DFT results

When BaIrGa2 (P63/mmc) is calculated with DFT (r2SCAN), the average volume per atom is 23.6 Å^3/atom.
When SrNbO3F (Pna21) is calculated with DFT (r2SCAN), the average volume per atom is 13.9 Å^3/atom.
When Zn2AuInSn2Te8 (P-4) is calculated with r2SCAN+rVV10, the average volume per atom is 32.8 Å^3/atom.
We ran DFT-PBEsol on GaNbO4 (C2/m) (biaxial ε∥ = +0.75%, (001) plane) and found that its average volume per atom is 12.6 Å^3/atom. Experimentally, unstrained GaNbO4 (C2) has a volume of 12.59 Å³/atom (diffraction).
When Ag6ZnAl (P-6m2) is calculated with DFT (r2SCAN), the average volume per atom is 16.5 Å^3/atom.
We ran DFT (r2SCAN) on PON (Cc) and found that its average volume per atom is 11.3 Å^3/atom.
When Al4GeSb2Te (I-42m) is calculated with DFT (r2SCAN), the average volume per atom is 28.1 Å^3/atom.
When ScIn2N3 (Imm2) is calculated with DFT (r2SCAN), the average volume per atom is 15.2 Å^3/atom.
When CaZn4O5 (I4/mmm) is calculated with DFT-PBEsol, the average volume per atom is 10.5 Å^3/atom.
We ran r2SCAN+rVV10 on Mo2ReSSe5 (Cm) (-0.8% biaxial strain in the (001) plane) and found that its average volume per atom is 19.8 Å^3/atom.
When LaAg2GeSb (P4/nmm) is calculated with DFT (r2SCAN), the average volume per atom is 23.3 Å^3/atom.
When rhombohedral ZnIn2S4 (R3m) is calculated with r2SCAN+rVV10, the average volume per atom is 22.7 Å^3/atom. Experimentally, ZnIn2S4 (R3m) has a volume of 22.65 Å³/atom (diffraction).
When Ba4Mo3S7 (Fm-3m) is calculated with DFT (r2SCAN), the average volume per atom is 26.3 Å^3/atom.
We ran rev-vdW-DF2 on TiSnSSe3 (Cm) (+1% biaxial strain in the (100) plane) and found that its average volume per atom is 23.9 Å^3/atom.
When Sc5NiZn4 (P4/mmm) is calculated with DFT (r2SCAN), the average volume per atom is 17.9 Å^3/atom.
We ran DFT (r2SCAN) on HfTiIn2 (P4/mmm) and found that its average volume per atom is 20.3 Å^3/atom.